## vanadium iron silicide (VFe5Si4) (P4/mmm)
r²SCAN results
distance to the convex hull: 79 meV atom⁻¹
cohesive energy: 4.90 eV atom⁻¹
N(EF): 0.33 per eV per atom
Sommerfeld constant without mass enhancement: 7.7 mJ/(mol K²)
mass per unit volume: 7.02 g/cm^3

## TaGeSb (P4/nmm)
r²SCAN results
distance to the convex hull: 16 meV atom⁻¹
cohesive energy: 5.00 eV atom⁻¹
N(EF): 0.29 per eV per atom
Sommerfeld constant without mass enhancement: 2.01 mJ/(mol K²)
mass per unit volume: 10.9 g/cm^3
spin-orbit-corrected formation energy per atom: -0.204 eV atom⁻¹

## calcium yttrium oxide (CaY15O24) (C2)
r²SCAN results
distance to the convex hull: 31 meV atom⁻¹
cohesive energy: 7.06 eV atom⁻¹
N(EF): 0.35 per eV per atom
Sommerfeld constant without mass enhancement: 32.4 mJ/(mol K²)
mass per unit volume: 4.87 g/cm^3

## nickel titanium sulfide (Ni4TiS4) (I-42m)
r²SCAN results
distance to the convex hull: 131 meV atom⁻¹
cohesive energy: 4.54 eV atom⁻¹
N(EF): 0.69 per eV per atom
Sommerfeld constant without mass enhancement: 14.67 mJ/(mol K²)
mass per unit volume: 4.89 g/cm^3

## Sc-Ni-Rh-Ir compound ScNiRhIr (Pmmm)
r²SCAN results
distance to the convex hull: 61 meV atom⁻¹
cohesive energy: 5.87 eV atom⁻¹
N(EF): 0.91 per eV per atom
Sommerfeld constant without mass enhancement: 8.60 mJ/(mol K²)
mass per unit volume: 11.73 g/cm^3
spin-orbit-corrected formation energy per atom: -0.553 eV atom⁻¹

## Am-Cu compound AmCu2 (P6/mmm)
r²SCAN results
distance to the convex hull: 27 meV atom⁻¹
cohesive energy: 3.45 eV atom⁻¹
N(EF): 0.60 per eV per atom
Sommerfeld constant without mass enhancement: 4.26 mJ/(mol K²)
mass per unit volume: 10.62 g/cm^3
spin-orbit-corrected formation energy per atom: -0.111 eV atom⁻¹

## ordered Mg1.5Zn1.5Al4 (Immm)
r²SCAN results
distance to the convex hull: 102 meV atom⁻¹
cohesive energy: 2.69 eV atom⁻¹
N(EF): 0.31 per eV per atom
Sommerfeld constant without mass enhancement: 5.11 mJ/(mol K²)
mass per unit volume: 3.26 g/cm^3

## Ni-Pt compound NiPt2 (P-3m1)
r²SCAN results
distance to the convex hull: 0.0 meV atom⁻¹
cohesive energy: 5.47 eV atom⁻¹
N(EF): 0.48 per eV per atom
Sommerfeld constant without mass enhancement: 3.42 mJ/(mol K²)
mass per unit volume: 17.59 g/cm^3
spin-orbit-corrected formation energy per atom: -0.118 eV atom⁻¹

## Ca2LaAg2Ge2 (R-3m)
r²SCAN results
distance to the convex hull: 105 meV atom⁻¹
cohesive energy: 3.63 eV atom⁻¹
N(EF): 0.27 per eV per atom
Sommerfeld constant without mass enhancement: 4.55 mJ/(mol K²)
mass per unit volume: 5.63 g/cm^3

## Ti-Fe-Ru compound Ti6Fe5Ru (Immm)
r²SCAN results
distance to the convex hull: 11 meV atom⁻¹
cohesive energy: 5.13 eV atom⁻¹
N(EF): 0.19 per eV per atom
Sommerfeld constant without mass enhancement: 5.3 mJ/(mol K²)
mass per unit volume: 7.11 g/cm^3

## Mg-V-Pt compound MgVPt2 (P4/mmm)
r²SCAN results
distance to the convex hull: 42 meV atom⁻¹
cohesive energy: 5.19 eV atom⁻¹
N(EF): 0.41 per eV per atom
Sommerfeld constant without mass enhancement: 3.88 mJ/(mol K²)
mass per unit volume: 12.9 g/cm^3
spin-orbit-corrected formation energy per atom: -0.733 eV atom⁻¹

## Sc-Ti-Zn-Al compound ScTiZnAl (I-4m2)
r²SCAN results
distance to the convex hull: 66 meV atom⁻¹
cohesive energy: 3.80 eV atom⁻¹
N(EF): 0.36 per eV per atom
Sommerfeld constant without mass enhancement: 3.44 mJ/(mol K²)
mass per unit volume: 4.44 g/cm^3

## LuNiSn (Pnma)
r²SCAN results
distance to the convex hull: 0.0 meV atom⁻¹
cohesive energy: 4.74 eV atom⁻¹
N(EF): 0.45 per eV per atom
Sommerfeld constant without mass enhancement: 3.21 mJ/(mol K²)
mass per unit volume: 10.16 g/cm^3
spin-orbit-corrected formation energy per atom: -0.662 eV atom⁻¹

## Sc-Hf-Ir compound Sc5HfIr6 (Immm)
r²SCAN results
distance to the convex hull: 7 meV atom⁻¹
cohesive energy: 6.87 eV atom⁻¹
N(EF): 0.51 per eV per atom
Sommerfeld constant without mass enhancement: 14.5 mJ/(mol K²)
mass per unit volume: 12.84 g/cm^3
spin-orbit-corrected formation energy per atom: -1.087 eV atom⁻¹

## Fe3Rh12Al (P4/mmm)
r²SCAN results
distance to the convex hull: 44 meV atom⁻¹
cohesive energy: 5.38 eV atom⁻¹
N(EF): 0.87 per eV per atom
Sommerfeld constant without mass enhancement: 32.6 mJ/(mol K²)
mass per unit volume: 10.98 g/cm^3

## Mn2Pd6Cu (P42/mnm)
r²SCAN results
distance to the convex hull: 3 meV atom⁻¹
cohesive energy: 4.22 eV atom⁻¹
N(EF): 0.32 per eV per atom
Sommerfeld constant without mass enhancement: 6.75 mJ/(mol K²)
mass per unit volume: 10.33 g/cm^3

## cobalt platinum arsenide (CoPt5As) (P4/mmm)
r²SCAN results
distance to the convex hull: 15 meV atom⁻¹
cohesive energy: 5.34 eV atom⁻¹
N(EF): 0.42 per eV per atom
Sommerfeld constant without mass enhancement: 7.00 mJ/(mol K²)
mass per unit volume: 16.91 g/cm^3
spin-orbit-corrected formation energy per atom: -0.162 eV atom⁻¹

## SrPd2P2 (P4/mmm)
r²SCAN results
distance to the convex hull: 27 meV atom⁻¹
cohesive energy: 4.24 eV atom⁻¹
N(EF): 0.33 per eV per atom
Sommerfeld constant without mass enhancement: 3.90 mJ/(mol K²)
mass per unit volume: 6.73 g/cm^3
measured: SrPd2P2 (I4/mmm): Sommerfeld coefficient 6.15 mJ/(mol K²) (by low-temperature heat capacity, on a single crystal)

## Sc-Mg-Zr compound Sc2Mg2Zr (I4/mmm)
r²SCAN results
distance to the convex hull: 2 meV atom⁻¹
cohesive energy: 3.48 eV atom⁻¹
N(EF): 0.77 per eV per atom
Sommerfeld constant without mass enhancement: 9.05 mJ/(mol K²)
mass per unit volume: 3.25 g/cm^3

## Ni-Ga-Al compound Ni2Ga2Al (P-3m1)
r²SCAN results
distance to the convex hull: 0.0 meV atom⁻¹
cohesive energy: 4.22 eV atom⁻¹
N(EF): 0.25 per eV per atom
Sommerfeld constant without mass enhancement: 2.90 mJ/(mol K²)
mass per unit volume: 6.98 g/cm^3

## Cu-Ag compound Cu3Ag (C2/m)
r²SCAN results
distance to the convex hull: 103 meV atom⁻¹
cohesive energy: 3.54 eV atom⁻¹
N(EF): 0.29 per eV per atom
Sommerfeld constant without mass enhancement: 2.76 mJ/(mol K²)
mass per unit volume: 9.53 g/cm^3

## lanthanum yttrium sulfide (La3Y5S8) (R-3m)
r²SCAN results
distance to the convex hull: 12 meV atom⁻¹
cohesive energy: 5.82 eV atom⁻¹
N(EF): 0.48 per eV per atom
Sommerfeld constant without mass enhancement: 17.9 mJ/(mol K²)
mass per unit volume: 5.11 g/cm^3

## Ti-Pd-Al compound TiPd2Al3 (P4/mmm)
r²SCAN results
distance to the convex hull: 29 meV atom⁻¹
cohesive energy: 4.69 eV atom⁻¹
N(EF): 0.38 per eV per atom
Sommerfeld constant without mass enhancement: 5.46 mJ/(mol K²)
mass per unit volume: 6.36 g/cm^3

## Nb-Fe-Pt compound Nb6FePt (Pm-3)
r²SCAN results
distance to the convex hull: 21 meV atom⁻¹
cohesive energy: 6.35 eV atom⁻¹
N(EF): 0.70 per eV per atom
Sommerfeld constant without mass enhancement: 13.28 mJ/(mol K²)
mass per unit volume: 9.87 g/cm^3
spin-orbit-corrected formation energy per atom: -0.241 eV atom⁻¹